HSE06 hybrid DFT gives FeAl2 (space group Fddd) an electronic dielectric constant of 33.6, an index of refraction of 5.80, a birefringence δ of 0.625, a reflectance R (hν < E_g) of 0.498 and an electronic polarizability volume of 8.55 Å³ per formula unit. As measured, FeAl2 (P-1) has a refractive index of 1.8 (at 505 nm, interference layer reflectometry).
HSE06 hybrid DFT predicts that copper sulphate (CuSO4) (space group Pnma) has an electronic dielectric constant of 3.00, an index of refraction of 1.73, a birefringence δ of 0.022, a reflectance R (hν < E_g) of 0.072 and an electronic polarizability volume of 6.51 Å³ per formula unit. Experimentally, CuSO4 (Pnma) has a refractive index of 1.733 (at 589 nm, 298 K).
r2SCAN and r2SCAN+rVV10 gives Cu2HgI4 (space group P-42m) an electronic dielectric constant of 6.58, a phonon contribution to the static permittivity of 3.01, an index of refraction of 2.57, a birefringence δ of 0.086, a reflectance R (hν < E_g) of 0.193 and an electronic polarizability volume of 35.2 Å³ per formula unit. As measured, Cu2HgI4 (I-42m) has a refractive index of 2.168 (film, at 1064 nm).
HSE06 hybrid DFT gives zirconium trisulfide (ZrS3) (space group P2_1/m) an electronic dielectric constant of 6.53, an index of refraction of 2.56, a birefringence δ of 0.501, a reflectance R (hν < E_g) of 0.191 and an electronic polarizability volume of 13.0 Å³ per formula unit.
PBEsol+U predicts that GeVO4 (space group Cmmm) has an electronic dielectric constant of 6.81, a phonon contribution to the static permittivity of 36.4, an index of refraction of 2.61, a birefringence δ of 0.343, a reflectance R (hν < E_g) of 0.199 and an electronic polarizability volume of 9.06 Å³ per formula unit.
HSE06 hybrid DFT gives CsHf2(PO4)3 (space group R-3c) an electronic dielectric constant of 2.79, an index of refraction of 1.67, a birefringence δ of 0.039, a reflectance R (hν < E_g) of 0.063 and an electronic polarizability volume of 23.6 Å³ per formula unit.
HSE06 hybrid DFT gives iron oxyfluoride (FeOF) (space group P4_2/m) an electronic dielectric constant of 4.00, an index of refraction of 2.00, a birefringence δ of 0.205, a reflectance R (hν < E_g) of 0.111 and an electronic polarizability volume of 3.91 Å³ per formula unit.
HSE06 hybrid DFT predicts that cesium tetrachloropalladate(II) (Cs2PdCl4) (space group P4/mmm) has an electronic dielectric constant of 2.55, an index of refraction of 1.60, a birefringence δ of 0.110, a reflectance R (hν < E_g) of 0.053 and an electronic polarizability volume of 20.5 Å³ per formula unit. Experimentally, Cs2PdCl4 (phase not stated) has a refractive index of 1.56 (at 589 nm, along c).